Hf$_{3}$RuGa$_{2}$ (space group P4/mmm, no. 123) | PBEsol+DMFT | electronic specific heat coefficient 10.230 mJ/(mol K²)
CaNiC2 (space group Amm2) | r²SCAN | ΔE$_{hull}$ 14 meV/atom | cohesion energy 5.75 eV/atom | N(E$_{F}$) 0.09 per eV per atom | unrenormalised electronic heat capacity coefficient 0.84 mJ/(mol K²) | crystal density 4.10 g cm⁻³
CrTiWO$_{6}$ (space group P4$_{2}$nm, no. 102) | r²SCAN+U | C$_{V}$ at 50 K 15.3 J/(mol K) | C$_{V}$ at 100 K 53.1 J/(mol K) | C$_{V}$ at 200 K 123.3 J/(mol K) | C$_{V}$ at 298 K 163.8 J/(mol K) | C$_{V}$ at 600 K 205.2 J/(mol K) | C$_{V}$ at 1000 K 216.9 J/(mol K)
La2Pd5Ge2 (space group P4/mmm) | r²SCAN | ΔE$_{hull}$ 27 meV/atom | cohesion energy 4.86 eV/atom | N(E$_{F}$) 0.46 per eV per atom | unrenormalised electronic heat capacity coefficient 9.72 mJ/(mol K²) | crystal density 9.21 g cm⁻³
CaCu2S2 (space group P-3m1) | r²SCAN | entropy of lattice vibrations at 50 K 19.0 J/(mol K) | entropy of lattice vibrations at 100 K 58.0 J/(mol K) | entropy of lattice vibrations at 200 K 122.5 J/(mol K) | entropy of lattice vibrations at 298 K 167.0 J/(mol K) | entropy of lattice vibrations at 600 K 251.0 J/(mol K) | entropy of lattice vibrations at 1000 K 314.0 J/(mol K)
SrRhZn$_{2}$Ga (space group P4/mmm, no. 123) | r²SCAN | ΔE$_{hull}$ 81 meV/atom | cohesion energy 3.04 eV/atom | N(E$_{F}$) 0.36 per eV per atom | unrenormalised electronic heat capacity coefficient 4.30 mJ/(mol K²) | crystal density 5.92 g cm⁻³
Sr2ScF7 (space group P21/c) | r²SCAN | entropy of lattice vibrations at 50 K 17 J/(mol K) | entropy of lattice vibrations at 100 K 66 J/(mol K) | entropy of lattice vibrations at 200 K 169 J/(mol K) | entropy of lattice vibrations at 298 K 250 J/(mol K) | entropy of lattice vibrations at 600 K 411 J/(mol K) | entropy of lattice vibrations at 1000 K 535 J/(mol K)
Pd$_{2}$CuAg (space group P4/mmm, no. 123) | r²SCAN | ΔE$_{hull}$ 60 meV/atom | cohesion energy 3.78 eV/atom | N(E$_{F}$) 0.41 per eV per atom | unrenormalised electronic heat capacity coefficient 3.88 mJ/(mol K²) | crystal density 10.86 g cm⁻³
ScPd$_{3}$Au$_{4}$ (space group Immm, no. 71) | r²SCAN | ΔE$_{hull}$ 6 meV/atom | cohesion energy 4.24 eV/atom | N(E$_{F}$) 0.40 per eV per atom | unrenormalised electronic heat capacity coefficient 7.52 mJ/(mol K²) | crystal density 14.39 g cm⁻³ | ΔH$_{f}$ (incl. SOC) -0.489 eV/atom
RhPd4Ag (space group Fddd) | r²SCAN | ΔE$_{hull}$ 75 meV/atom | cohesion energy 4.07 eV/atom | N(E$_{F}$) 0.71 per eV per atom | unrenormalised electronic heat capacity coefficient 10.02 mJ/(mol K²) | crystal density 11.63 g cm⁻³
hexagonal Ni$_{2}$In (space group P6$_{3}$/mmc, no. 194) | PBEsol+DMFT | electronic specific heat coefficient 5.691 mJ/(mol K²)
Zr3Cu (space group P4/mmm) | r²SCAN | ΔE$_{hull}$ 25 meV/atom | cohesion energy 5.31 eV/atom | N(E$_{F}$) 0.69 per eV per atom | unrenormalised electronic heat capacity coefficient 6.56 mJ/(mol K²) | crystal density 6.91 g cm⁻³
In2IrO5 (space group C2/m) | PET-OMat, harmonic, at constant volume, on a structure that the potential relaxed and DFT didn't | harmonic heat capacity at 298 K by a learned potential 155.2 J/(mol K)
Rb$_{2}$LiVS$_{4}$ (space group Fddd, no. 70) | r²SCAN+rVV10 | C$_{V}$ at 50 K 69.6 J/(mol K) | C$_{V}$ at 100 K 114.4 J/(mol K) | C$_{V}$ at 200 K 158.4 J/(mol K) | C$_{V}$ at 298 K 176.8 J/(mol K) | C$_{V}$ at 600 K 192.8 J/(mol K) | C$_{V}$ at 1000 K 196.8 J/(mol K)
CoPdCuSn (space group P3m1, no. 156) | PBEsol+DMFT | electronic specific heat coefficient 5.016 mJ/(mol K²)
beta-HfNi$_{3}$ | r²SCAN | ΔE$_{hull}$ 0.0 meV/atom | cohesion energy 5.58 eV/atom | N(E$_{F}$) 0.24 per eV per atom | unrenormalised electronic heat capacity coefficient 2.24 mJ/(mol K²) | crystal density 11.7 g cm⁻³ | ΔH$_{f}$ (incl. SOC) -0.506 eV/atom; vs expt.: formation enthalpy -200 kJ/mol